{"compound": "Sr3LaMn2W2O12", "space_group": "P1, no. 1", "method": "r2SCAN+U", "isochoric heat capacity (50 K) [J/(mol K)]": 84, "isochoric heat capacity (100 K) [J/(mol K)]": 202, "isochoric heat capacity (200 K) [J/(mol K)]": 340, "isochoric heat capacity (298 K) [J/(mol K)]": 406, "isochoric heat capacity (600 K) [J/(mol K)]": 470, "isochoric heat capacity (1000 K) [J/(mol K)]": 488}
{"compound": "K4Na2TeO6", "space_group": "P21/c, no. 14", "method": "r2SCAN", "isochoric heat capacity (50 K) [J/(mol K)]": 61, "isochoric heat capacity (100 K) [J/(mol K)]": 142, "isochoric heat capacity (200 K) [J/(mol K)]": 233, "isochoric heat capacity (298 K) [J/(mol K)]": 273, "isochoric heat capacity (600 K) [J/(mol K)]": 309, "isochoric heat capacity (1000 K) [J/(mol K)]": 318}
{"compound": "CoCr2SeS3", "space_group": "Imm2", "method": "r2SCAN", "isochoric heat capacity (50 K) [J/(mol K)]": 25.2, "isochoric heat capacity (100 K) [J/(mol K)]": 79.1, "isochoric heat capacity (200 K) [J/(mol K)]": 136.5, "isochoric heat capacity (298 K) [J/(mol K)]": 155.4, "isochoric heat capacity (600 K) [J/(mol K)]": 169.4, "isochoric heat capacity (1000 K) [J/(mol K)]": 172.9}
{"compound": "K2VO2(PO4)", "space_group": "P21/c", "method": "r2SCAN", "isochoric heat capacity (50 K) [J/(mol K)]": 49, "isochoric heat capacity (100 K) [J/(mol K)]": 96, "isochoric heat capacity (200 K) [J/(mol K)]": 149, "isochoric heat capacity (298 K) [J/(mol K)]": 179, "isochoric heat capacity (600 K) [J/(mol K)]": 222, "isochoric heat capacity (1000 K) [J/(mol K)]": 238}
{"compound": "HgCd3Te4", "space_group": "I-42m, no. 121", "method": "r2SCAN+rVV10", "isochoric heat capacity (50 K) [J/(mol K)]": 110.4, "isochoric heat capacity (100 K) [J/(mol K)]": 165.6, "isochoric heat capacity (200 K) [J/(mol K)]": 189.6, "isochoric heat capacity (298 K) [J/(mol K)]": 195.2, "isochoric heat capacity (600 K) [J/(mol K)]": 198.4, "isochoric heat capacity (1000 K) [J/(mol K)]": 199.2}
{"compound": "SrTe3O8", "space_group": "P42/m, no. 84", "method": "r2SCAN", "isochoric heat capacity (50 K) [J/(mol K)]": 42, "isochoric heat capacity (100 K) [J/(mol K)]": 98, "isochoric heat capacity (200 K) [J/(mol K)]": 184, "isochoric heat capacity (298 K) [J/(mol K)]": 230, "isochoric heat capacity (600 K) [J/(mol K)]": 278, "isochoric heat capacity (1000 K) [J/(mol K)]": 292}
{"compound": "SrLa2Se4", "space_group": "Fd-3m, no. 227", "method": "r2SCAN+rVV10", "isochoric heat capacity (50 K) [J/(mol K)]": 80.5, "isochoric heat capacity (100 K) [J/(mol K)]": 136.5, "isochoric heat capacity (200 K) [J/(mol K)]": 163.8, "isochoric heat capacity (298 K) [J/(mol K)]": 169.4, "isochoric heat capacity (600 K) [J/(mol K)]": 173.6, "isochoric heat capacity (1000 K) [J/(mol K)]": 174.3}
{"compound": "MoFe2B4", "space_group": "Immm, no. 71", "method": "r2SCAN", "isochoric heat capacity (50 K) [J/(mol K)]": 7.7, "isochoric heat capacity (100 K) [J/(mol K)]": 37.8, "isochoric heat capacity (200 K) [J/(mol K)]": 88.2, "isochoric heat capacity (298 K) [J/(mol K)]": 120.4, "isochoric heat capacity (600 K) [J/(mol K)]": 156.8, "isochoric heat capacity (1000 K) [J/(mol K)]": 168.0}
{"compound": "Pb(N3)Cl", "space_group": "P21/m", "method": "r2SCAN", "isochoric heat capacity (50 K) [J/(mol K)]": 36.5, "isochoric heat capacity (100 K) [J/(mol K)]": 66.0, "isochoric heat capacity (200 K) [J/(mol K)]": 87.0, "isochoric heat capacity (298 K) [J/(mol K)]": 96.0, "isochoric heat capacity (600 K) [J/(mol K)]": 109.0, "isochoric heat capacity (1000 K) [J/(mol K)]": 116.5}
{"compound": "NiCoGeO4", "space_group": "Imma, no. 74", "method": "r2SCAN+U", "isochoric heat capacity (50 K) [J/(mol K)]": 11.9, "isochoric heat capacity (100 K) [J/(mol K)]": 46.2, "isochoric heat capacity (200 K) [J/(mol K)]": 101.5, "isochoric heat capacity (298 K) [J/(mol K)]": 130.9, "isochoric heat capacity (600 K) [J/(mol K)]": 161.0, "isochoric heat capacity (1000 K) [J/(mol K)]": 169.4}
{"compound": "SnS2", "space_group": "R-3m", "method": "r2SCAN+rVV10", "isochoric heat capacity (50 K) [J/(mol K)]": 15.6, "isochoric heat capacity (100 K) [J/(mol K)]": 37.5, "isochoric heat capacity (200 K) [J/(mol K)]": 60.6, "isochoric heat capacity (298 K) [J/(mol K)]": 67.8, "isochoric heat capacity (600 K) [J/(mol K)]": 72.9, "isochoric heat capacity (1000 K) [J/(mol K)]": 74.1, "experiment": "SnS2 (P-3m1): heat capacity 70.11 J/(mol K) (298.15 K, evaluated compilation)"}
{"compound": "Al3AsSe3", "space_group": "Cm, no. 8", "method": "r2SCAN+rVV10", "isochoric heat capacity (50 K) [J/(mol K)]": 46.2, "isochoric heat capacity (100 K) [J/(mol K)]": 90.3, "isochoric heat capacity (200 K) [J/(mol K)]": 137.9, "isochoric heat capacity (298 K) [J/(mol K)]": 155.4, "isochoric heat capacity (600 K) [J/(mol K)]": 169.4, "isochoric heat capacity (1000 K) [J/(mol K)]": 172.9}
{"compound": "MnCo4Ga5", "space_group": "P4/mmm", "method": "r2SCAN", "isochoric heat capacity (50 K) [J/(mol K)]": 46, "isochoric heat capacity (100 K) [J/(mol K)]": 141, "isochoric heat capacity (200 K) [J/(mol K)]": 213, "isochoric heat capacity (298 K) [J/(mol K)]": 232, "isochoric heat capacity (600 K) [J/(mol K)]": 245, "isochoric heat capacity (1000 K) [J/(mol K)]": 248}
{"compound": "RbCuGaF6", "space_group": "C2", "method": "r2SCAN", "isochoric heat capacity (50 K) [J/(mol K)]": 52.2, "isochoric heat capacity (100 K) [J/(mol K)]": 103.5, "isochoric heat capacity (200 K) [J/(mol K)]": 164.7, "isochoric heat capacity (298 K) [J/(mol K)]": 191.7, "isochoric heat capacity (600 K) [J/(mol K)]": 215.1, "isochoric heat capacity (1000 K) [J/(mol K)]": 221.4}
{"compound": "Am4OBr6", "space_group": "P63mc, no. 186", "method": "r2SCAN+rVV10", "isochoric heat capacity (50 K) [J/(mol K)]": 153, "isochoric heat capacity (100 K) [J/(mol K)]": 221, "isochoric heat capacity (200 K) [J/(mol K)]": 255, "isochoric heat capacity (298 K) [J/(mol K)]": 265, "isochoric heat capacity (600 K) [J/(mol K)]": 272, "isochoric heat capacity (1000 K) [J/(mol K)]": 274}
{"compound": "YSc5N6", "space_group": "C2/m", "method": "r2SCAN", "isochoric heat capacity (50 K) [J/(mol K)]": 13, "isochoric heat capacity (100 K) [J/(mol K)]": 73, "isochoric heat capacity (200 K) [J/(mol K)]": 179, "isochoric heat capacity (298 K) [J/(mol K)]": 230, "isochoric heat capacity (600 K) [J/(mol K)]": 280, "isochoric heat capacity (1000 K) [J/(mol K)]": 292}